First-principles data

CuGeO3 (copper germanate) [No. 14] | r²SCAN | 3d-projected electron count per Cu site in the occupied bands: 9.2 | occupied Cu 3d band center relative to the valence band maximum: -2.20 eV | 4s-projected electron count per Ge site in the occupied bands: 0.6 | occupied Ge 4s band center relative to the valence band maximum: -8.69 eV | 4p-projected electron count per Ge site in the occupied bands: 1.0 | occupied Ge 4p band center relative to the valence band maximum: -5.69 eV
Ho2Hf2O7 [No. 227] | r²SCAN | formation energy: -3.85 eV/atom
CsTe2O6 [R-3m], at 600 K | r²SCAN | lattice thermal conductivity κL: 1.5 W m-1 K-1 | lattice contribution to thermal conductivity in the isotopically pure limit: 1.5 W m-1 K-1 | κL at 100 nm grain size: 1.4 W m-1 K-1 | lattice thermal diffusivity: 0.60 mm²/s | ρc_v: 2.46 MJ/(m³ K) | specific-heat-weighted anharmonic phonon linewidth in percent of frequency: 5.6
Mg3RhPt2 [No. 123] | r²SCAN | Re εr at 633 nm wavelength: -15 | imaginary part of the relative permittivity at 633 nm: 15
Cd3HgSTe3 [No. 6] | r²SCAN | lowest optical phonon frequency at Γ (imaginary shown as negative): 19.82 cm-1
Mg3Ga2O6 [No. 160], same cell size and shape as Mg3In2O6 | evGW0@r2SCAN | computed band-gap energy: 3.28 eV
AgNbSe3 [No. 63], (100) facet, 3.5-Å-thick slab | HSE06 | computed Eg (direct): 1.441 eV
pyrite iron disulfide | PBEsol | static dielectric constant κ: 28.0 [measured: static permittivity = 24.11]
HfV2Co [P4mm] | r²SCAN | atomic volume: 14.6 Å^3/atom
A15 V3Au | r²SCAN | atomic volume: 14.2 Å^3/atom [measured: V3Au (Pm-3m): volume = 15.57 Å³/atom (diffraction)]
amorphous Ta65Zr27Si8 oxide | r2SCAN+rVV10 (remark: a learned potential made the glass; this method failed its lab check; its conductivities tend to be low) | AF thermal conductivity at 600 K: 0.898 W m-1 K-1
AgGa3As2Se2 [No. 115] | r2SCAN+SOC (remark: The undoped crystal's own electrons and holes change the coefficient by 10 μV/K or more up to 10¹⁸ per cm³ at 600 K and up to 10¹⁹ at 900 K, and the second set's often at heavier doping and lower temperature too. Those values, of which some even have their sign reversed, hang on the gap, and on giving electrons and holes the same relaxation time. r2SCAN usually makes a gap too narrow. HSE06 gives these bands a gap of 0.87 eV) | thermopower of the undoped material at 300 K assuming DOS-proportional scattering: -645 μV K⁻¹ | thermopower of the undoped material at 600 K assuming DOS-proportional scattering: -299 μV K⁻¹ | thermopower of the undoped material at 900 K assuming DOS-proportional scattering: -186 μV K⁻¹
Zr2TiIr2In3 [No. 38] | r²SCAN | 4d-projected electron count per Zr site in the occupied bands: 3.0 | zirconium 4d band centre (filled states only, Fermi level at zero): -2.81 eV | 3d-projected electron count per Ti site in the occupied bands: 2.8 | titanium 3d band centre (filled states only, Fermi level at zero): -2.28 eV | 5d-projected electron count per Ir site in the occupied bands: 8.0 | iridium 5d band centre (filled states only, Fermi level at zero): -3.36 eV
LaMoO4 [No. 63] | HSE06 | computed Eg (direct): 2.00 eV
La2CuScTe5 [No. 36], (001) facet, top layer half a plane of La, then Te and La and, on the other side, top layer half a plane of La, then Te | r2SCAN+rVV10 | average surface energy of the two slab faces: 0.70 J/m² | mean surface stress (fxx + fyy)/2 (tension positive): 0.3 N/m
CaLaPd [No. 107], calcium 2p core state, reference: calcium, in space group 225 | r²SCAN | core-electron binding energy (CEBE) measured from the Fermi level: 345.81 eV | core-level binding energy shift: -0.39 eV | core-level shift in the initial-state approximation: -0.59 eV | final-state part of the XPS binding energy shift: 0.20 eV